Computed values

Fe3Se2S4 (space group P21/c, monoclinic), temperature: 600, doping: 21 by r2SCAN's bands with HSE06's correction to the gap (with spin-orbit coupling) → theoretical bandgap including spin-orbit coupling (negative if the bands overlap) 1.97 eV
Li4VH4 (space group I4/m, tetragonal) by DFT (PBEsol) (remark: not the ground state; doubtful) → density of states N(E) averaged over approximately EF ± 0.2 eV 0.049 states/eV per atom, spin polarization near EF -99.21 %
BiAlCl6 (space group P-31c, trigonal) by HSE06 hybrid DFT → theoretical smallest valence-to-conduction band separation at the same k-point 4.71 eV
K2Ba2OTe2 (space group I4/mmm, tetragonal) by r2SCAN meta-GGA → magnetic moment per atom 0.0 Bohr magnetons per atom
WVSe2Te2 (space group P3m1, trigonal), on the lattice of WMoSe2Te2 by rev-vdW-DF2 → max. atomic spin moment ms 0.793 Bohr magnetons
Rb2HgVCl6 (space group P-3m1, trigonal) by r2SCAN+U → crystal density 3.70 g/cm³, formation energy ΔEcp relative to the most competing phases 53 meV atom⁻¹
LiSn(CN2)N (space group P3m1, trigonal) by a calculation of effective masses (r2SCAN on HSE06's structure, without spin-orbit coupling) → direction-averaged hole mass 4.15 mₑ, DOS effective mass of electrons mde 0.37 mₑ, minimum directional electron effective mass 0.20 mₑ, heaviest principal electron mass 1.53 mₑ, energy separation to the next conduction band at the CBM 5.00 eV, hole DOS mass 7.96 mₑ
Ti3MoSi8 (space group C222, orthorhombic) by r2SCAN meta-GGA → rigidity modulus 130.7 GPa, modulus of elasticity in tension 310 GPa
Ho2CuSb4 (space group P42/nmc) by r2SCAN+rVV10, from the Fermi surface → mean intraband plasma frequency 4.95 eV
rock-salt ZnTe (space group Fm-3m) by DFT (PBE) → c44 17.21 GPa, VRH Poisson's ratio 0.334, longitudinal wave velocity of the polycrystalline aggregate 3.509 km s⁻¹, speed of sound (shear waves, polycrystal) 1.751 km s⁻¹, θD^el 203.3 K [experiment: ZnTe (F-43m): Poisson's ratio 0.3, longitudinal speed of sound 3.8 km/s (298 K), Debye temperature 220 K (from elastic constants, from measured elastic constants)]
CuZrN2 (space group P63/mmc, hexagonal) by r2SCAN meta-GGA → theoretical bandgap 0.0 eV
LiPdH2 (space group P63/mmc) by r2SCAN meta-GGA → mean atomic volume 9 A^3/atom
TlLuZr2S6 (space group P63/mcm, hexagonal) by HSE06 hybrid DFT → theoretical bandgap 1.9 eV
ordered Hf0.5Zr0.5C (space group I41/amd, tetragonal) by DFT (PBEsol) → a 4.637 Å, lattice parameter c 9.277 Å, crystal density 9.779 g/cm³, mean NN distance 2.310 Å
NpRuZn (space group Imma) by DFT (PBE) → crystal density 13.06 g/cm³, formation energy ΔEcp relative to the most competing phases -6 meV atom⁻¹, E_coh per atom 4.45 eV atom⁻¹, N(EF) 1.66 per eV per atom
Pb4SeBr6 (space group Cm, monoclinic) by r2SCAN meta-GGA → magnetic moment per atom 0.0 Bohr magnetons per atom